{"compound": "rock-salt rubidium fluoride (RbF)", "space_group": "Fm-3m", "method": "DFT (r2SCAN)", "vibrational entropy S_vib at T = 50 K [J/(mol K)]": 11.8, "vibrational entropy S_vib at T = 100 K [J/(mol K)]": 32.0, "vibrational entropy S_vib at T = 200 K [J/(mol K)]": 61.2, "vibrational entropy S_vib at T = 298 K [J/(mol K)]": 79.8, "vibrational entropy S_vib at T = 600 K [J/(mol K)]": 114.0, "vibrational entropy S_vib at T = 1000 K [J/(mol K)]": 139.4, "measured": "standard entropy 18 cal/(mol K) (298 K)"}
{"compound": "ErPtSb", "space_group": "F-43m", "method": "DFT (r2SCAN)", "vibrational entropy S_vib at T = 50 K [J/(mol K)]": 16.2, "vibrational entropy S_vib at T = 100 K [J/(mol K)]": 48.6, "vibrational entropy S_vib at T = 200 K [J/(mol K)]": 93.9, "vibrational entropy S_vib at T = 298 K [J/(mol K)]": 122.7, "vibrational entropy S_vib at T = 600 K [J/(mol K)]": 174.0, "vibrational entropy S_vib at T = 1000 K [J/(mol K)]": 212.1}
{"compound": "La₂TiRh₄P₃", "space_group": "P-4m2", "method": "DFT (r2SCAN)", "ΔE_hull [meV per atom]": 84, "E_coh per atom [eV per atom]": 5.63, "density of states at the Fermi energy [per eV per atom]": 0.61, "bare electronic specific heat coefficient γ [mJ/(mol K²)]": 14.4, "theoretical density [g/cc]": 7.99}
{"compound": "monostrontium ruthenate (SrRuO3)", "space_group": "Imma", "method": "PBEsol+DMFT", "electronic specific-heat coefficient γ [mJ/(mol K²)]": 37.980, "measured": "SrRuO3 (Pnma): Sommerfeld coefficient 30 mJ/(mol K²) (from 1 to 7 K, by relaxation calorimetry, on a polycrystal)"}
{"compound": "Mg5PtAu6", "space_group": "Immm", "method": "DFT (r2SCAN)", "ΔE_hull [meV per atom]": 47, "E_coh per atom [eV per atom]": 3.45, "density of states at the Fermi energy [per eV per atom]": 0.26, "bare electronic specific heat coefficient γ [mJ/(mol K²)]": 7.4, "theoretical density [g/cc]": 12.15, "formation energy E_f calculated with spin–orbit coupling (SOC) [eV per atom]": -0.552}
{"compound": "Mn₃Ir", "space_group": "P6₃/mmc", "method": "PBEsol+DMFT", "electronic specific-heat coefficient γ [mJ/(mol K²)]": 18.620}
{"compound": "Co₂PtNi", "space_group": "Amm2", "system": "-4.5% biaxial strain parallel to (100)", "method": "PBEsol+DMFT", "electronic specific-heat coefficient γ [mJ/(mol K²)]": 55.88}
{"compound": "MnRh2O6", "space_group": "P42/mnm", "method": "r²SCAN+U", "ΔE_hull [meV per atom]": 24, "density of states at the Fermi energy [per eV per atom]": 0.18, "bare electronic specific heat coefficient γ [mJ/(mol K²)]": 3.87, "theoretical density [g/cc]": 6.56}